Calculated properties

Calculations on triclinic CaCrP2O7 in P-1 (calculated at 600 K) with r²SCAN+U yield a frequency at which the normalised accumulated lattice thermal conductivity for 100 nm crystallites reaches 50% of 100 1/cm and a frequency at which the normalised accumulated lattice thermal conductivity for 100 nm crystallites reaches 90% of 548 1/cm.

With r2SCAN, we obtain for tetragonal LaZnGa6 in P4/mmm an interband imaginary permittivity ε″ at 0.5 eV of 73, an interband imaginary permittivity ε″ at 0.75 eV of 44, an interband imaginary permittivity ε″ at 1 eV of 34, an interband imaginary permittivity ε″ at 1.25 eV of 30, an interband imaginary permittivity ε″ at 1.5 eV of 24 and an interband imaginary permittivity ε″ at 2 eV of 23.

With PBEsol, we obtain for monoclinic YBiO4 in C2/c an electron effective mass of 0.31 m_e.

Calculations on rhombohedral Ba7Ir(BO3)6 in R-3 with r2SCAN yield an electron effective mass in the ab plane of 26 m_e and a conduction-band effective mass along c of 39 m_e.

Calculations on MoSi2-type Ti2Pd in I4/mmm (biaxially strained by -3% in the (100) plane) with PET-OMat-S (machine-learned potential) yield a ΔE vs. the undeformed cell of 14.40 meV per atom and a mean in-plane stress (negative in compression) of -4.653 GPa.

With r2SCAN, we obtain for cubic ZrAuIn in F-43m a formation energy of -0.62 eV per atom.

Calculations on Cu2Co2TeO6 in C2/m with r2SCAN yield a highest spin moment of any atom of 2.666 μ_B.

As measured, CaAl2O4 (P21/c) has a volume of 12.76 Å³/atom (diffraction). With HSE06, we obtain for calcium ferrite-type CaAl2O4 in Pnma a cell volume per atom of 9.4 A^3/atom.

With WC, we obtain for rhombohedral Co3Zn4 in R-3m (remark: doubtful: the cells may differ in a second way, such as a distortion that only some of them made, so their differences needn't come from the stated change) an average DOS within approximately ±0.2 eV of the Fermi level of 0.966 states/eV per atom.

With r2SCAN, we obtain for orthorhombic Ca2Pt2AsP in Pmc21 a calculated band gap in the presence of spin-orbit coupling of 0.00 eV.

With r²SCAN+U and HSE06, we obtain for rhombohedral NiTi4(PO4)6 in R-3 an ε(0) of 11.6.

Calculations on amorphous Al2Zr2O7 on GaN with r²SCAN with hybrid band edges (remark: a learned potential made the glass) yield an Ev(GaN) - Ev(Al2Zr2O7) of 1.295 eV.

Calculations on tetragonal Mn3N2 in I4/mmm (-3% [001] uniaxial strain) with PBEsol+DMFT (remark: not the ground state) yield a largest screened d-shell local moment in the paramagnetic phase of 3.251 μ_B and a max. instantaneous d moment of 3.513 μ_B.

Calculations on a Cu self-interstitial in monoclinic Cu2SiSe3 in Cc with r²SCAN with HSE06 band edges (remark: further charges may be stable) yield a (+1/−1) level relative to the valence band maximum of 1.23 eV and a (+1/−1) level's depth below the conduction band minimum of 0.16 eV.

In the lab, BiVO4 (I41/amd) shows a volume of 14.63 Å³/atom (diffraction). Calculations on dreyerite (BiVO4) with optB88-vdW yield a cell volume per atom of 14.6 A^3/atom.

Calculations on monoclinic W3GaAl3Ge2 in C2 with r2SCAN yield an interband imaginary permittivity ε″ at 3 eV of 14 and an interband imaginary permittivity ε″ at 5 eV of 18.